At the r²SCAN level, PtSn shows a volume change on forming from the elements of -5.33 %, a heat of formation of -129.2 kJ/mol, an energy above competing phases of -24 kJ/mol, a Young's modulus of 133 GPa, a bulk modulus of 145 GPa and a shear modulus of 49 GPa.

At the PBEsol+DMFT level, CuAsSe4 in C2/m, No. 12 shows an electronic heat capacity coefficient γ of 7.008 mJ/(mol K²).

At the r²SCAN level, Cu9Al4 with Ga on 2 of 16 Al sites shows a volume change on forming from the elements of -4.60 %, a heat of formation of -0.216 eV/atom and an energy above competing phases of 0.00011 eV/atom.

At the PBEsol+DMFT level, CrRh3 in Pm-3m shows an electronic heat capacity coefficient γ of 36.000 mJ/(mol K²).

At the r²SCAN level, La(H2PO2)3 in P-1 shows a vibrational entropy (50 K) of 24 J/(mol K), a vibrational entropy (100 K) of 77 J/(mol K), a vibrational entropy (200 K) of 174 J/(mol K), a vibrational entropy (298 K) of 248 J/(mol K), a vibrational entropy (600 K) of 422 J/(mol K) and a vibrational entropy (1000 K) of 586 J/(mol K).

According to r²SCAN, Ba2Zn3Ga in Cm has an energy above hull of 22 meV/atom, a cohesive energy of 2.19 eV/atom, a states at Fermi level of 0.45 per eV per atom, an unenhanced Sommerfeld coefficient of 6.36 mJ/(mol K²) and a density of 5.31 g/cm³.

At the r²SCAN level, YNi3ZnB in P6/mmm, No. 191 shows an energy above hull of 0.0 meV/atom, a cohesive energy of 4.82 eV/atom, a states at Fermi level of 0.37 per eV per atom, an unenhanced Sommerfeld coefficient of 5.22 mJ/(mol K²) and a density of 7.43 g/cm³.

At the PBEsol+DMFT level, TaCr2 in Fd-3m, No. 227 shows an electronic heat capacity coefficient γ of 8.862 mJ/(mol K²).

At the r²SCAN level, CoPdIn2 in P4/mmm shows an energy above hull of 164 meV/atom, a cohesive energy of 3.61 eV/atom, a states at Fermi level of 0.37 per eV per atom, an unenhanced Sommerfeld coefficient of 3.48 mJ/(mol K²) and a density of 9.99 g/cm³.

At the r2SCAN+rVV10 level, amorphous Ag20Ge19Si11S50 (remark: a learned potential made the glass) shows a vibrational entropy at 300 K of 4.13 k_B per atom and a zero-point energy of 38.5 meV/atom.

At the r²SCAN level, Ag2BiV3S6 in P-62m shows an energy above hull of 72 meV/atom, a cohesive energy of 4.11 eV/atom, a states at Fermi level of 0.40 per eV per atom, an unenhanced Sommerfeld coefficient of 11.2 mJ/(mol K²), a density of 5.84 g/cm³ and a formation energy with spin-orbit coupling of -0.793 eV/atom.

At the PBEsol+DMFT level, a film, in (100) orientation, of Co3Ga (about 7 Å thick) shows an electronic heat capacity coefficient γ of 68.56 mJ/(mol K²).

At the r2SCAN, harmonic level, PaOs2 in C2221 shows a ratio of the lowest phonon gap's upper edge to its lower (1 if there is no gap) by r2SCAN of 1, a zero-point energy by r2SCAN of 20.0 meV per atom and a vibrational entropy at 298 K by r2SCAN of 132.3 J/(mol K).

According to r²SCAN, ScAu2Al in P63/mmc, No. 194 has an energy above hull of 9 meV/atom, a cohesive energy of 4.37 eV/atom, a states at Fermi level of 0.50 per eV per atom, an unenhanced Sommerfeld coefficient of 4.68 mJ/(mol K²), a density of 10.57 g/cm³ and a formation energy with spin-orbit coupling of -0.792 eV/atom. Experimentally, ScAu2Al (Fm-3m) has a Sommerfeld coefficient of 10 mJ/(mol K²) (roughly, below about 0.9 K, from the heat capacity, on a polycrystal).

According to r2SCAN, harmonic, HfTaWB2 in P42/mnm, No. 136 has a vibrational entropy at 298 K by r2SCAN of 110.5 J/(mol K), a highest phonon at Γ without the LO shift by r2SCAN of 628 cm⁻¹, a most imaginary phonon (negative, or 0 if there is none) by r2SCAN of 0 cm⁻¹, a lowest optical phonon at Γ (negative if imaginary) by r2SCAN of 129 cm⁻¹, a mean phonon frequency by r2SCAN of 316 cm⁻¹ and a zero-point energy by r2SCAN of 58.8 meV per atom.

According to PET-OMAD-S (machine-learned potential), InGaPAs in P2221, No. 17 has a lowest optical phonon at the zone centre (negative if imaginary) of 50.31 cm⁻¹, a mean linear thermal expansion coefficient at 300 K of 4.577 10⁻⁶/K, a mean Grüneisen parameter at 300 K of 0.553, a heat capacity at constant pressure at 300 K of 92.24 J/(mol K) and an entropy at 298.15 K of 134.52 J/(mol K).